First-principles data

We ran r²SCAN on LaPtCuGe2 (space group P4/nmm) and found that its states at Fermi level with spin-orbit coupling is 0.38 per eV per atom.
When UNa5Se5 (space group C2/m, no. 12) is calculated with r²SCAN+rVV10, the sizes of spin moments (with spin-orbit coupling, U) is 1.23 μB.
When BaSrSeSO8 (space group P3m1) is calculated with r²SCAN (remark: doubtful: the cell and its end members may not have kept one structure), the energy of mixing from BaSrS2O8 and BaSrSe2O8 in the P-3m1 structure is 5.133 meV/atom.
When Pn-3m Ag2O(100) on P63/mmc InSe(0001) is calculated with r²SCAN+rVV10 with HSE06 band edges, the valence offset (film less substrate) is 0.631 eV and the conduction offset (film less substrate) is 0.540 eV.
We ran r²SCAN on SrAu6Ga2 (space group C2/m) and found that its quadrupole coupling size (Ga) is 10.7 MHz and its highest NQR line (Ga) is 5.35 MHz.
When La5RuZn2 (space group Pbam) is calculated with r²SCAN, the field gradient Vzz (Ru) is 16.2 ×10²¹ V/m², the field gradient's asymmetry (Ru) is 0.53, the quadrupole coupling size (Ru) is 181 MHz, the highest NQR line (Ru) is 51.6 MHz, the field gradient Vzz (Zn) is 3.57 ×10²¹ V/m² and the field gradient's asymmetry (Zn) is 0.27.
When monocalcium aluminate (CaAl2O4) (space group P63, no. 173) is calculated with GW (G0W0 from r²SCAN), the calculated least direct gap is 7.35 eV, the quasiparticle weight at valence top is 0.80 and the quasiparticle weight at conduction bottom is 0.86.
We ran r²SCAN on CuPdYSi2 (space group I-4m2, no. 119) and found that its phonon energy below which half of the resistivity at 77 K lies is 15 meV.
When Pd2TiAl (space group P4/mmm) is calculated with r²SCAN, the energy of formation is -0.8 eV/atom.
When Pd4MnTi3 (space group P4/mmm, no. 123) is calculated with r²SCAN, the energy of formation is -0.5 eV/atom.
We ran HSE06 + SOC on holes in WO3 (space group P21/c) and found that its Seebeck coefficient at 300 K (doping 1e+18 per cm³) is 717 μV/K, its Seebeck coefficient at 300 K (doping 1e+19 per cm³) is 519 μV/K, its Seebeck coefficient at 300 K (doping 1e+20 per cm³) is 322 μV/K and its Seebeck coefficient at 300 K (doping 1e+21 per cm³) is 134 μV/K.
We ran r²SCAN on La3ZnAl2 (space group P-3m1) and found that its wavelength (dip in reflectance) is 620 nm and its reflectance (dip in reflectance) is 56 %.
When NbAuGa2 (space group P4/mmm) is calculated with r²SCAN, the states at the Fermi level per eV per atom of its element (Nb 4d) is 0.65, the states at the Fermi level per eV per atom of its element (Au 5d) is 0.067, the states at the Fermi level per eV per atom of its element (Ga 4s) is 0.041 and the states at the Fermi level per eV per atom of its element (Ga 4p) is 0.11.
We ran BLYP on titanium carbide (TiC) (space group P63/mmc, no. 194) (at a pressure of 4 GPa) and found that its density of states within about 0.2 eV of the Fermi level is 0.264 states/eV per atom and its mean Fermi velocity is 4.026 10⁵ m/s.
When calcium disilicide (CaSi2) (space group I41/amd, no. 141) is calculated with r²SCAN, the volume is 20 Å³/atom. When CaSi2 (P-3m1) is measured, the volume is 22.25 Å³/atom (diffraction).
When amorphous Te0.38Se0.31Sb0.19Ge0.12 is calculated with r²SCAN+rVV10 (remark: a learned potential made the glass), the harmonic heat capacity (100 K) is 0.185 J/(g K), the harmonic heat capacity (150 K) is 0.210 J/(g K), the harmonic heat capacity (200 K) is 0.221 J/(g K), the harmonic heat capacity (250 K) is 0.226 J/(g K), the harmonic heat capacity (300 K) is 0.230 J/(g K) and the harmonic heat capacity (400 K) is 0.233 J/(g K).